DFT results

r2SCAN gives orthorhombic Hf2CuGa (Amm2, no. 38) a Hf 5d PDOS at E_F (states/eV/Hf atom) of 1.12, a Cu 3d PDOS at E_F (states/eV/Cu atom) of 0.19, a Ga 4s PDOS at E_F (states/eV/Ga atom) of 0.021 and a Ga 4p PDOS at E_F (states/eV/Ga atom) of 0.27. r2SCAN gives rhombohedral ZnGeO3 (R32, no. 155) a VRH shear modulus G of 79.07 GPa, a Hill-averaged Young's modulus of 210.9 GPa, a C11 of 340.0 GPa, a C12 of 192.1 GPa and a C13 of 119.1 GPa. HSE06 gives K2NiF5 (P4/mmm) a theoretical smallest direct band-gap energy E_g,dir of 3.70 eV. r2SCAN gives Ag2Ir3O8 (C2/m) a modulus of elasticity in shear of 24.9 GPa, a Young's modulus of 67.9 GPa, a Poisson's ratio (μ) of 0.37, a volumetric mass density of 8.98 g/cm3, a K of 49.5 GPa and a universal elastic anisotropy (A_U) of 14. r2SCAN predicts that monoclinic ScPaVO6 (C2, no. 5) has a hole mass 2° off [101] of 5.1 mₑ, a hole mass 27° off the a-axis of 13 mₑ and a hole effective mass along b of 33 mₑ. HSE06 gives the random-alloy phase of ZnxFe1−xV2O4 (x = 0.5) (I41/a, no. 88) a theoretical electronic band gap of 2.18 eV. r2SCAN, from the elastic constants gives KAuO2 (Pmmm) a polycrystalline longitudinal sound velocity of 3.59 km/s, a v_t (polycrystal) of 1.90 km/s and a Debye characteristic temperature from elastic data of 225 K. r2SCAN predicts that MgZnS2 (Pmn21) has a vibrational free energy at 50 K of 42 meV per atom, a vibrational free energy at 100 K of 40 meV per atom, a vibrational free energy at 200 K of 26 meV per atom, a vibrational free energy at 298 K of 2 meV per atom, a vibrational free energy at 600 K of -112 meV per atom and a vibrational free energy at 1000 K of -322 meV per atom. r2SCAN gives monoclinic Li3TbSc2Se6 (C2/m, no. 12) (remark: 4f levels left out) an energy above the convex hull of 7 meV per atom and a volumetric mass density of 4.77 g/cm3. r2SCAN predicts that orthorhombic Mn2SnS4 (Cmmm, no. 65) has a mean Mn on-site force constant of 62 N/m, a mean Sn on-site force constant of 189 N/m and a mean S on-site force constant of 110 N/m. In experiments on TiFe (Pm-3m), the volume is 13.18 Å³/atom (diffraction). r2SCAN gives cubic TiFe (Pm-3m, no. 221) a cell volume per atom of 12.7 Å^3/atom. PBEsol gives trigonal KCu3SSe (P3m1, no. 156) a m_h* (harmonic average over directions) of 0.552 mₑ, a VRH shear modulus G of 11.75 GPa, a Hill-averaged Young's modulus of 29.38 GPa, a C11 of 47.12 GPa and a C12 of 15.66 GPa. r2SCAN gives rhombohedral AuMgBi (R-3m, no. 166) (remark: without LO-TO splitting) a highest optical phonon frequency at Γ of 236 1/cm. r2SCAN predicts that Pt2B (Pnnm) has a Debye temperature derived from elastic moduli of 279.4 K. r2SCAN predicts that trigonal AlAg (P-3m1, no. 164) (periodic 4/4 multilayer) has a volumetric mass density of 6.738 g/cm3, an average nearest-neighbour interatomic distance of 2.820 Å, a unit-cell parameter a of 2.867 Å, a c-axis lattice parameter of 18.68 Å, an average distance from Al to its 12 nearest neighbors of 2.849 Å and an average distance from Ag to its 12 nearest neighbors of 2.880 Å. r2SCAN gives a neutral vacant F site in monoclinic Ba2OFAt (C2/m, no. 12) (30-site supercell) a net spin magnetization integrated over the cell of 1.001 Bohr magnetons and a highest spin magnetic moment among all atomic sites of 0.034 Bohr magnetons.